First-principles data

crystal  symmetry  case  theory  remark  result  measured
cubic LiCu  Fd-3m  -  r2SCAN meta-GGA  -  net magnetic moment 0.00 μB per atom  -
monoclinic FrK₂I₂Br  Cm  -  DFT (PBEsol)  doubtful  hole mass (harmonic mean over directions) 1.451 m_e  -
L12 NbRu₃  -  -  r2SCAN meta-GGA  -  electrons per atom (filled shells, Nb 4d) 4.1; band centre from the Fermi level (filled shells, Nb 4d) -2.84 eV; electrons per atom (filled shells, Ru 4d) 7.2; band centre from the Fermi level (filled shells, Ru 4d) -2.64 eV  -
tetragonal Hf₄TaRu₅  P4/mmm  -  r2SCAN meta-GGA  -  bulk modulus 219 GPa  -
tetragonal Sr₄Ti₃O₁₀  I4/mmm  -  mTASK  -  calculated smallest direct gap 3.218 eV  -
orthorhombic BaRuOF₄  Pbcm  -  r2SCAN meta-GGA  -  net magnetic moment 0.00 μB per atom  -
cubic Na₃SeF  Pm-3m  -  r2SCAN meta-GGA  -  binding energy of a hydrogen-like donor 50.82 meV; orbital radius of a hydrogen-like donor 13.6 Å; static permittivity that screens a point charge 10.8  -
tetragonal Sr₂MgAu₃Sb₄  P-4m2  -  r2SCAN+rVV10  -  mean Bader basin volume (Sr) 20.8 Å³; mean Bader basin volume (Mg) 7.2 Å³; mean Bader basin volume (Au) 28.0 Å³; mean Bader basin volume (Sb) 31.8 Å³  -
SrLaIn2  P21/m  -  r2SCAN meta-GGA  -  volume 34.7 Å³ per atom  -
monoclinic Ta₆W₂Mo  C2/m  -  r2SCAN meta-GGA  -  elastic constant (C11) 351 GPa; elastic constant (C12) 176 GPa; elastic constant (C13) 180 GPa; elastic constant (C22) 348 GPa; elastic constant (C23) 166 GPa; elastic constant (C33) 336 GPa  -
trigonal Ti₃Ni₂Au  P-3m1  -  r2SCAN meta-GGA  -  nearest neighbours (Ti–Ni) 2.48 Å; nearest neighbours (Ti–Au) 2.71 Å  -
(001)-oriented monoclinic Na₂BiSbSe₄ surface  C2  -  r2SCAN meta-GGA  -  surface energy 0.23 J/m²  -
Sn_Si at the MoSi₂(110)/Si(111) interface  -  1.95×10¹⁴ atoms/cm²  HSE06 hybrid DFT  a nearly equal site gives another shift; an idealized interface; the same calculation in r2SCAN failed its lab check  electron barrier 0.37 eV; hole barrier 0.78 eV  -
monoclinic Hf₄Ti₂C₃S₃  C2/c  -  r2SCAN meta-GGA  -  nearest neighbours (Ti–C) 2.20 Å; nearest neighbours (Hf–C) 2.26 Å; nearest neighbours (Ti–S) 2.60 Å  -
(110)-oriented D022 TaAl₃ surface  -  -  r2SCAN meta-GGA  -  work function 4.03 eV  TaAl3 (phase not stated): work function = 3 eV (1500 K, approximate)
orthorhombic BaNiCuAl₅  Imm2  -  r2SCAN meta-GGA  -  elastic constant (C11) 159 GPa; elastic constant (C12) 52.0 GPa; elastic constant (C13) 28.9 GPa; elastic constant (C22) 162 GPa; elastic constant (C23) 40.8 GPa; elastic constant (C33) 124 GPa  -
SrCaF4  R-3m  -  HSE06 hybrid DFT  -  calculated band gap 9.04 eV  -
GaN  -  +2.4% [11-20] uniaxial strain  GW (G0W0 from PBEsol)  doubtful: the result may have an error that comes from the set-up or the analysis  calculated smallest direct gap 2.905 eV  unstrained GaN (P63mc): band gap = 3.4 eV (bulk)
monoclinic Ga₂S₅  C2/m  -  HSE06+D3(BJ)  -  formation energy -0.53 eV per atom  -
monoclinic Hf₃SnO₈  P2  -  r2SCAN meta-GGA  -  mean phonon frequency (Hf) 160 cm-1; mean phonon frequency (Sn) 213 cm-1; mean phonon frequency (O) 455 cm-1  -
cubic CsBC₃ClF₉  P2₁3  neutral B-site vacancy (V_B), B-rich chemical potentials  r2SCAN meta-GGA  -  formation energy 3.91 eV  -
monoclinic Mg₂CoRhGa₃  P2/m  (2+2) SL  PET-OMat-S (machine-learned potential)  -  bulk modulus 81 GPa  -
LaNiZn  C2/m  -  r2SCAN meta-GGA  -  states at the Fermi level per eV per atom of its element (La 5d) 0.91; states at the Fermi level per eV per atom of its element (La 4f) 0.12; states at the Fermi level per eV per atom of its element (Ni 3d) 0.39; states at the Fermi level per eV per atom of its element (Zn 3d) 0.011  -
tetragonal Ca₂Zn₃Ga₄Si  P-4m2  -  r2SCAN meta-GGA  -  formation energy -0.36 eV per atom  -
orthorhombic Li₈AgAuBr₆  Immm  -  SG4  doubtful: it includes the strain energy of another functional's geometry  formation energy -1.11 eV per atom  -
TaCoNiPt  Pmmm  -  r2SCAN meta-GGA  -  sizes of spin moments (with spin-orbit coupling, Co) 0.85 μB  -
tetragonal Zr₂AlSb₃  P-4m2  -  r2SCAN meta-GGA  -  elastic constant (C11) 175 GPa; elastic constant (C12) 61.1 GPa; elastic constant (C13) 54.3 GPa; elastic constant (C33) 184 GPa; elastic constant (C44) 57.9 GPa; elastic constant (C66) 102 GPa  -
tetragonal NbIrCo₂  P4/mmm  +1.6% isotropic strain within the (110) plane  PET-OMat-S (machine-learned potential)  -  lowest optical phonon at the zone centre (negative if imaginary) 129.7 cm⁻¹  -
NaZnSb  Pnma  (100) surface  r2SCAN meta-GGA  -  surface ionization energy 2.57 eV  -
rhombohedral Na₄BeP₂  R-3m  -  r2SCAN meta-GGA  -  energy above hull 9 meV/atom; cohesive energy 2.64 eV/atom; density 1.66 g/cm³  -
orthorhombic NaLa(CO₃)₂  Pmc2₁  -  an estimate of Ce³⁺'s light (PBEsol ΔSCF and a learned potential's force constants, scaled to measurement)  -  estimated energy of Ce³⁺'s 5d-4f emission 3.30 eV  -
tetragonal Hf₄CoZn  P4/mmm  -  DFT (PBEsol)  -  volume 18.0 Å³ per atom  -